First-principles data

When Y3Co2B2N3 [I4/mmm] is calculated with DFT-r2SCAN, the Re(ε) at 633 nm is 6.0 and the ε″(633 nm) is 9.8.
When WRu3Al2 [P4/mmm] is calculated with DFT-HSE06, the volume is 13.7 Å3/atom.
When SrAl2H2 [P-3m1] is calculated with r²SCAN-L, the volume is 16.6 Å3/atom. In experiments on SrAl2H2 (P-3m1), the volume is 16.75 Å³/atom (diffraction).
When Fe4Rh15Ir [P4/mmm] is calculated with DFT-r2SCAN, the size of the spin moment per iron atom with spin-orbit interaction included is 3.37 μB.